Computed values

Q: What does r²SCAN+rVV10 give for a film of rhombohedral MgPSe$_{3}$(0001) on α-CaF$_{2}$(111)?
A: The work of separation is 0.312 J/m², the shortest distance across is 3.10 Å and the interface dipole is -0.110 eV.

Q: What does r²SCAN with HSE06 band edges give for B-site Si in Li$_{3}$BS$_{3}$ (No. 62) (in the growth limit that most favours this defect)?
A: The formation energy with Fermi level in mid gap is 1.85 eV.

Q: What does DFT-PBEsol give for MgBi2O6 (P42/mnm) (-1% biaxial strain in the (001) plane) (remark: doubtful)?
A: The lowest optical phonon at the zone centre (negative if imaginary) is 59.83 cm⁻¹.

Task: estimate the HSE06 + SOC result for free carriers (electrons) in In$_{2}$BaAs$_{2}$ (No. 10).
Answer: Seebeck coefficient at 300 K (doping 1e+18 per cm³) -237 μV/K, Seebeck coefficient at 300 K (doping 1e+19 per cm³) -87 μV/K and Seebeck coefficient at 300 K (doping 1e+20 per cm³) -38 μV/K

Task: estimate the DFT-r2SCAN result for PtYSi$_{2}$ (No. 71).
Answer: interband ε2 (0.5 eV) 33, interband ε2 (0.75 eV) 24, interband ε2 (1 eV) 23, interband ε2 (1.25 eV) 15, interband ε2 (1.5 eV) 16 and interband ε2 (2 eV) 16

Task: estimate the vdW-DF2 result for Al$_{2}$Pt$_{3}$Ca (No. 191) (remark: doubtful).
Answer: density of states within about 0.4 eV of the Fermi level 0.303 states/eV per atom

Task: estimate the DFT-r2SCAN result for TaPt6Ag (P4/mmm).
Answer: mean Bader charge (Ta) 1.91 e, mean Bader charge (Pt) -0.36 e and mean Bader charge (Ag) 0.27 e

Q: What does DFT-r2SCAN give for a neutral Mn vacancy in Mn$_{2}$Ti$_{4}$N (No. 227) (Mn-rich limit)?
A: The unrelaxed formation energy is 1.96 eV and the change of net moment is -0.7 μB.

Q: What does DFT-HSE06 give for LaP2 (P21/c)?
A: The calculated least direct gap is 1.39 eV and the calculated band gap with spin-orbit coupling is 0.26 eV.

Q: What does DFT-r2SCAN give for HfP$_{2}$O$_{7}$ (No. 14)?
A: The cohesive energy with spin-orbit coupling is 6.15 eV/atom.

Task: estimate the DFT-r2SCAN result for Ca2Rh5Ga2Sb (P4/mbm).
Answer: interband ε2 (3 eV) 11 and interband ε2 (5 eV) 9.6

Task: estimate the r²SCAN+rVV10 result for W2Te3Se (Pm) (remark: may be too low, without LO-TO splitting).
Answer: highest phonon frequency 281 cm-1

Experiment gives GeTe (R3m) a shear modulus of 23.4 GPa (ultrasonic pulse-echo time of flight) and a Young's modulus of 58.5 GPa (rhombohedral, ceramic, 300 K, derived from ultrasonic sound velocities).
Task: estimate the r²SCAN+rVV10 result for alpha-GeTe (R3m).
Answer: shear modulus 28.5 GPa and Young's modulus 68 GPa

Q: What does r²SCAN+rVV10 give for BiLa$_{4}$NSe$_{2}$ (No. 63)?
A: The electrons per atom (filled shells, La 5d) is 1.8, the band centre from the Fermi level (filled shells, La 5d) is -2.79 eV, the electrons per atom (filled shells, La 4f) is 0.2, the band centre from the Fermi level (filled shells, La 4f) is -2.43 eV, the electrons per atom (filled shells, Bi 6s) is 1.6 and the band centre from the Fermi level (filled shells, Bi 6s) is -10.65 eV.

Task: estimate the r²SCAN+rVV10 result for Ti$_{2}$TeSe$_{6}$(10$\bar{1}$) (No. 12) (Se-terminated, with Se, Ti, Se and Ti beneath and, on the other side, Se-terminated, with Se, Te and Se beneath).
Answer: mean surface energy 0.31 J/m² and mean tensile surface stress averaged over directions 0.1 N/m

Task: estimate the r²SCAN+rVV10 result for C$_{12}$H$_{10}$Cd$_{2}$N$_{16}$ (No. 2).
Answer: hole mass (at 23° from a) 3.1 m_e, hole mass (at 11° from [10−1]) 7.2 m_e and hole mass (at 3° from the normal to the ac plane) 40 m_e

Q: What does DFT-r2SCAN give for Ni$_{4}$Cu$_{3}$BiO$_{12}$ (No. 204)?
A: The Curie temperature is 428 K, the mean field temperature is 635 K, the Curie Weiss temperature is 635 K and the magnon bandwidth is 722 meV.

Q: What does DFT-r2SCAN give for Ga$_{2}$Rh$_{2}$Mg (No. 127)?
A: The volume is 15.0 Å³ per atom.

Q: What does DFT-r2SCAN give for TaPrO$_{4}$ (No. 14)?
A: The mean phonon frequency (Pr) is 138 cm-1, the mean phonon frequency (Ta) is 176 cm-1 and the mean phonon frequency (O) is 434 cm-1.

Q: What does DFT-PBEsol give for AlIn$_{5}$As$_{4}$Sb$_{2}$ (No. 25) (+1.8% shear, axes [010] and [100])?
A: The energy relative to the unstrained cell is 0.473 meV/atom and the shear stress is 0.293 GPa.

When Rh (Fm-3m) is measured, the product of resistivity and mean free path is 4.5 10⁻¹⁶ Ω m² (film, by Fuchs' model, Fuchs-Sondheimer fit of resistivity against thickness). When Rh (Fm-3m) at ambient pressure is measured, the plasma energy is 4.16 eV (from infrared Drude fit, optical).
Task: estimate the DFT (LDA) result for hcp Rh (No. 194) (under 12 GPa).
Answer: density of states within about 0.2 eV of the Fermi level 1.469 states/eV per atom, Drude plasma energy (mean over directions) 8.990 eV, Drude plasma energy (in the basal plane) 8.413 eV, Drude plasma energy (along c) 10.04 eV, resistivity times mean free path, ρλ (mean over directions) 3.520 10⁻¹⁶ Ω m² and resistivity times mean free path, ρλ (in the basal plane) 4.344 10⁻¹⁶ Ω m²

Task: estimate the DFT-PBEsol result for Zr$_{7}$Hf$_{2}$ (No. 189).
Answer: bulk modulus 102 GPa

Task: estimate the r²SCAN+rVV10 result for ZrNaRbS$_{3}$ (No. 15).
Answer: mean Bader basin volume (Rb) 28.9 Å³, mean Bader basin volume (Na) 9.5 Å³, mean Bader basin volume (Zr) 13.8 Å³ and mean Bader basin volume (S) 36.3 Å³

Q: What does DFT-HSE06 give for PbAl$_{3}$Hf$_{8}$ (No. 89)?
A: The density of states within about 0.4 eV of the Fermi level is 0.629 states/eV per atom, the highest zone-centre vibration of the computed cell is 386.7 cm⁻¹ and the energy of mixing from Hf2Pb and Hf2Al in the I4/mcm structure is -27.41 meV/atom.